Compound	Symmetry	Case	expt.	Functional	Result
MoW2Si4Ge2	C2	-2.4% biaxial strain in the (001) plane	-	DFT-PBE	cell parameter a 4.571 Å; cell length b 7.956 Å; c-axis lattice parameter 6.816 Å; crystallographic density Dx 9.662 g cm⁻³; average nearest-neighbor distance 2.602 Å; shortest bond length from W to its first coordination sphere 2.612 Å
Al4HfC4	P-3m1	-	-	DFT-r2SCAN	crystallographic density Dx 5.28 g cm⁻³; energy above the convex hull of competing phases 15 meV/atom; cohesive energy of the solid 6.09 eV/atom; N(EF) 0.035 per eV per atom
ZrScO2Br2	Pmm2	-	-	HSE06+D3	formation energy from the elements -2.65 eV/atom
BiCd2O2(AsO4)	Cmc21	-	-	DFT-r2SCAN	electron effective mass for density of states calculations 1.16 m₀; lightest principal electron mass 0.53 m₀; maximum directional electron effective mass 2.36 m₀; interband spacing to the next-higher band at the electron band edge 1.46 eV; hole density-of-states effective mass 7.76 m₀; mh* along the lightest direction 1.73 m₀
TiClF3	C2/m	-	-	r2SCAN+rVV10	crystallographic density Dx 2.78 g cm⁻³; energy above the convex hull of competing phases 12 meV/atom; cohesive energy of the solid 4.98 eV/atom
PtAgKF6	P3m1	-	-	DFT-r2SCAN	crystallographic density Dx 6.17 g cm⁻³; energy above the convex hull of competing phases 17 meV/atom; cohesive energy of the solid 3.53 eV/atom
zinc-blende SiGe	-	at 0.5 GPa	-	DFT (LDA)	V/N 20.5 Å³ per atom
In2SeS	P-3m1	2D sheet, 4 layers	-	PBE+D3(BJ)	cleavage energy 0.31 J/m2
Tl2Hg3Se4	C2/c	-	-	r2SCAN+rVV10	bulk modulus B 27 GPa
SnTaSe4	P2/m	2D sheet, 1 layer	-	optB88-vdW	cleavage energy 0.38 J/m2
NbZrCN	P3m1	on the lattice of VNbCN	-	DFT-PBEsol	average DOS within approximately ±0.2 eV of the Fermi level 0.205 states/eV per atom; Fermi-surface average of vF 5.599 10⁵ m/s; directionally averaged bare plasma frequency 4.516 eV; ab-plane unscreened plasma frequency 3.969 eV; Drude plasma energy ħω_p along the c axis 5.449 eV; direction-averaged ρλ 15.81 10⁻¹⁶ Ω m²
beta-tin	-	at 4 GPa	-	PW91	(ρλ)_ab 7.847 10⁻¹⁶ Ω m²; ρλ figure of merit for c-axis transport 9.355 10⁻¹⁶ Ω m²
Ga2Ru2LaB	P4/mmm	-	-	r2SCAN with the coupling to phonons	Sommerfeld constant γ from r2SCAN 3.81 mJ/(mol K²)
Co3Pt2Cu3	P-4m2	+2.25% uniaxial strain along [001], other dimensions held	-	BLYP	average DOS within approximately ±0.2 eV of the Fermi level 1.080 states/eV per atom; spin polarization near the Fermi level -66.22 %; highest spin magnetic moment among all atomic sites 1.759 μ_B
Tl2ZrS3	P21/m	-	volume 25.30 Å³/atom (293 K, diffraction)	rev-vdW-DF2	V/N 25.5 Å³ per atom
cubic perovskite cesium strontium fluoride	-	-	-	DFT-r2SCAN	total (electronic + ionic) dielectric constant 23.6
NiAuF6	R-3	-	-	PBE+U	V/N 13.8 Å³ per atom
ZnBaOTe	P6_3mc	-	-	DD-r2SCANH with spin-orbit coupling	DD-r²SCANH direct–fundamental gap difference Eg,dir − Eg 0.00 eV
SrGeF	R-3m	-	-	DFT-r2SCAN	r2SCAN electronic dielectric constant 8.43
InGeTe3	R-3	-	-	r2SCAN+rVV10	crystallographic density Dx 5.95 g cm⁻³; energy above the convex hull of competing phases -28 meV/atom; cohesive energy of the solid 3.11 eV/atom
Ag2PdCl5	P-1	-	-	DFT-HSE06	computed minimum direct energy gap 0.89 eV
TlCsTe2	I4/mcm	-	-	r2SCAN+rVV10	computed bandgap 0.50 eV
Cu2GdO4	C2/c	element: Li	-	the filling of voids (a learned potential's choice of filling)	moles of Li atoms taken up per mole of host formula units 2
O2-LiCoO2	P63mc	-	-	r2SCAN+rVV10	magnetic moment 0.00 Bohr magnetons per atom
CaZn2P2	P-3m1	-	-	PET-OMat-S (machine-learned potential)	formation energy from the elements -0.71 eV/atom
LaIr2Si2	I4/mmm	-	-	DFT-PBEsol	average DOS within approximately ±0.2 eV of the Fermi level 0.391 states/eV per atom; directionally averaged bare plasma frequency 4.013 eV; ab-plane unscreened plasma frequency 3.324 eV; Drude plasma energy ħω_p along the c axis 5.120 eV; direction-averaged ρλ 16.73 10⁻¹⁶ Ω m²; (ρλ)_ab 22.37 10⁻¹⁶ Ω m²
ZrScGe	Pnma	-	-	DFT-r2SCAN	crystallographic density Dx 5.75 g cm⁻³; energy above the convex hull of competing phases 55 meV/atom; cohesive energy of the solid 5.29 eV/atom; N(EF) 0.67 per eV per atom
YAlN2	P3m1	-	-	GW (G0W0 from PBEsol)	computed min. direct gap 3.431 eV
rhombohedral AlBiO3	R3c	-	-	DFT-r2SCAN	magnetic moment 0.00 Bohr magnetons per atom
AgCsBr3	I4/mmm	-	-	HSEsol	formation energy from the elements -1.00 eV/atom
VBr2	P-3m1	-	-	r2SCAN+rVV10	maximum local moment m_max 2.52 μ_B; magnetization 0.00 T; energy gain of the FM state over the most stable alternative spin configuration -35 meV per magnetic atom
GeOsS	P2_1/c	-	-	DFT-r2SCAN	V/N 16.1 Å³ per atom